Computed values

monoclinic BaIr2P2 (space group C2/c) | r2SCAN | elastic shear modulus 55 GPa | modulus of elasticity 146 GPa
Sr6Mg5In (space group Cmmm) | r2SCAN | elastic constant C44 24.1 GPa | elastic constant C55 23.9 GPa | elastic constant C66 6.7 GPa
orthorhombic Nb2Ni3Rh3 (space group Pmmm) | r2SCAN | Bader volume averaged over Nb sites 12.1 Å³ | Bader volume averaged over Ni sites 11.8 Å³ | Bader volume averaged over Rh sites 15.6 Å³
Cu2AgZn6 (space group C2/m) | r2SCAN (remark: metallic, and in good metals electrons carry most of the heat) | B/G 2.94 | P-wave velocity VP 4.38 km/s | shear-wave speed cs 2.12 km/s | average elastic wave velocity vm 2.38 km/s | Debye temperature (ΘD) 297 K | minimum lattice thermal conductivity 0.84 W/mK
CoCuIn (space group Cmcm) | PBEsol | a-axis lattice constant 4.031 Å | lattice parameter b 8.492 Å | lattice constant c 4.984 Å
Pb on AlGaSb2(001) | r2SCAN with HSE06 band edges (remark: this method failed a lab check: a barrier's change between two contacts on one III–V crystal; this method failed a lab check: a barrier's change between two nitrides or other such compounds on Si or Ge) | Schottky barrier Φn 0.654 eV | Schottky barrier Φp 0.194 eV
orthorhombic Ti3BiN (space group Cmcm) | r2SCAN | bare conduction-electron plasma energy Ep 3.13 eV | unscreened plasma energy (minimum over polarisation directions) 2.28 eV | lowest-energy plasmon 16.46 eV | solar absorptance of an opaque sample 44 % | luminous transmittance of a 10 nm thick film 27 % | hyperbolic window width 0.00 eV
trigonal TaSiAs (space group P3112) | HSE06 (remark: doubtful: the average over energy may be far from the value at the Fermi level itself, and can even change the other way) | electronic density of states near the Fermi level (within about 0.2 eV) 0.367 states/eV per atom
trigonal Be3Hg2ZnSe6 (space group P3m1), in the Be3Hg2ZnS6 lattice | revTPSS | calculated E_gap 0.2 eV
monoclinic Ba2Ca3Au2 (space group C2/m) | r2SCAN | Ca–Au nearest-neighbor distance 3.02 Å | Ba–Au nearest-neighbor distance 3.38 Å
tetragonal Zr2Ge (space group I4/mmm) | r2SCAN | Drude plasma energy ħΩ_p 4.18 eV | RMS Fermi velocity 5.05 ×10⁵ m/s | bulk resistivity × electron mean free path 14.7 ×10⁻¹⁶ Ω m² | smallest intraband plasma frequency 3.37 eV | maximum plasma frequency 4.53 eV | resistivity–mean free path product along the best axis 12.7 ×10⁻¹⁶ Ω m²
orthorhombic lanthanum sulfide (La2S3) (space group Pnma) | RPBE | enthalpy of formation -2.1 eV atom⁻¹ [observed: formation enthalpy = -1184 kJ/mol, or -2.454 eV per atom]
monoclinic La3AgO6 (space group P2/m), electrons as charge carriers | HSE06 + spin-orbit coupling | S at carrier concentration 1e+18 cm⁻³ and T = 600 K -666 μV K⁻¹ | S at carrier concentration 1e+19 cm⁻³ and T = 600 K -468 μV K⁻¹ | S at carrier concentration 1e+20 cm⁻³ and T = 600 K -272 μV K⁻¹ | S at carrier concentration 1e+21 cm⁻³ and T = 600 K -89 μV K⁻¹
V3Mo on top of a-ZrO2 | r2SCAN with HSE06 band edges (remark: a learned potential made the glass; doubtful) | Schottky barrier Φp 3.947 eV
rhombohedral sodium metaborate (NaBO2) (space group R-3c) | a photodiode's simulation (drift-diffusion, with HSE06's gap and AMSET on r2SCAN's bands) (remark: for evenly absorbed light, since the calculation absorbs none) | photodiode cut-off frequency 0.30 GHz | saturation photocurrent per unit area 56.4 A/cm²
hexagonal CaCu2Zn (space group P63/mmc) | r2SCAN | Cu 3d electron count per atom (filled states) 9.8 | centroid of the occupied Cu 3d PDOS (EF = 0) -3.18 eV | Zn 3d electron count per atom (filled states) 10 | centroid of the occupied Zn 3d PDOS (EF = 0) -7.43 eV